Within r²SCAN+rVV10, amorphous Ge38Sb22Te40 (remark: a learned potential made the glass) is found to have a harmonic specific heat at 100 K of 0.184 J/(g K), a harmonic specific heat at 150 K of 0.209 J/(g K), a harmonic specific heat at 200 K of 0.220 J/(g K), a harmonic specific heat at 250 K of 0.226 J/(g K), a harmonic specific heat at 300 K of 0.229 J/(g K) and a harmonic specific heat at 400 K of 0.232 J/(g K).
Zn2SeTe in Pmmn was studied in OFR2, where its computed E_gap equals 0.0 eV. Experimentally, ZnSe0.5Te0.5 (alloy, F-43m) has a band gap of 2.12 eV.
Mo2SeS3 in P3m1 (at 300 K) was studied in r²SCAN+rVV10, where its phonon thermal conductivity (κph) equals 55 W/(m·K), its isotopically pure κph equals 64 W/(m·K), its lattice thermal conductivity including grain-boundary scattering (100 nm grains) equals 22 W/(m·K), its lattice thermal diffusivity equals 29 mm²/s, its volumetric heat capacity at constant volume equals 1.90 MJ/(m³ K) and its heat-capacity-weighted anharmonic linewidth-to-frequency ratio in percent equals 0.22.
MoSeS in P-6m2 was studied in r²SCAN+rVV10, where its spontaneous polarization Ps equals 0.0 μC cm⁻².
Within PET-OMat-S (machine-learned potential), the V_P^{×} defect (next to 4 Ga) in ordered In0.4Ga0.6P in I-4m2, tetragonal (relative to the pure elements, supercell of 30 atoms) is found to have a formation energy E_f of 3.2 eV.
Within r2SCAN, the V_Zn^{×} defect in beta-zinc pyrophosphate (Zn-rich) is found to have a defect formation energy (no ionic relaxation) of 8.04 eV and a variation of the total magnetic moment of 0.0 μB.
K2CaCl4 in C2/m, monoclinic (under biaxial strain of +1% in the (010) plane) was studied in EV93, where its computed E_gap equals 5.8 eV.
Within SCAN, CuCrO2 in R-3m is found to have a formation energy per atom of -1.8 eV per atom. In the lab, CuCrO2 (R-3m) shows a formation enthalpy of -670.8 kJ/mol (delafossite 3R, powder, 298 K, third-law analysis of literature emf data with measured heat capacity).
LiBa2TcN4 in P21/m, monoclinic was studied in r2SCAN, where its V/N equals 17 Å³ per atom.
Within strained cells' levels (r²SCAN, without spin-orbit coupling), ScSe2 in C2/m, monoclinic is found to have a conduction-band deformation potential of 1.6 eV.
Fm-3m ZrO2(110) on Pm-3m BaSnO3(110) was studied in r²SCAN+rVV10 with HSE06 band edges, where its ΔEv (ZrO2 relative to BaSnO3) equals 0.449 eV and its ΔEc (ZrO2 relative to BaSnO3) equals 2.86 eV.
Within r2SCAN, Sr2ZnInO5 in Cmc21, orthorhombic is found to have an effective valence band density of states (300 K) of 7.9e+19 per cm³, a splitting between the top valence band and the next same-spin band of 0.00 eV and an energy offset to the valence-band maximum of the other spin channel of 0.17 eV.